r2SCAN predicts that PtNb5Ti6 (Immm, no. 71) has a mean atomic volume of 17 Å3/atom.

r2SCAN gives Ba2SiS4 (P2_1/m, no. 11) a mean atomic volume of 27 Å3/atom.

r2SCAN predicts that GaIn3ScN5 (R3m, no. 160) has a mean atomic volume of 15 Å3/atom.

r²SCAN+D3(BJ)-ATM gives chalcostibite CuSbS2 (Pnma) a mean atomic volume of 21 Å3/atom. Measurements on it find a volume of 20.69 Å³/atom (diffraction).

r2SCAN gives Rb2SiF6 (Fm-3m, no. 225) a mean atomic volume of 16 Å3/atom.

r2SCAN predicts that AlLaCa3As4 (P-6m2, no. 187) has a mean atomic volume of 27 Å3/atom.

r2SCAN predicts that Mn4WNb (F-43m, no. 216) has a mean atomic volume of 14 Å3/atom.

r2SCAN gives CdZn2Sb3 (Pbca) a mean atomic volume of 26 Å3/atom.

SevenNet-0 (machine-learned potential) gives SrBaSbBr (R3m, no. 160) a mean atomic volume of 40 Å3/atom.

r²SCAN+rVV10 gives C14H14Cu2I2N4 (P-1, no. 2) a mean atomic volume of 11 Å3/atom. Experimentally, it has a volume of 11.64 Å³/atom (150 K, diffraction).

MACE-MPA-0 (machine-learned potential) gives Y5C (R-3m, no. 166) (uniaxially strained by +1.2% along [1-100]) a mean atomic volume of 28 Å3/atom.

PBEsol predicts that ZnCdS2 (P4/mmm, no. 123) has a mean atomic volume of 18 Å3/atom.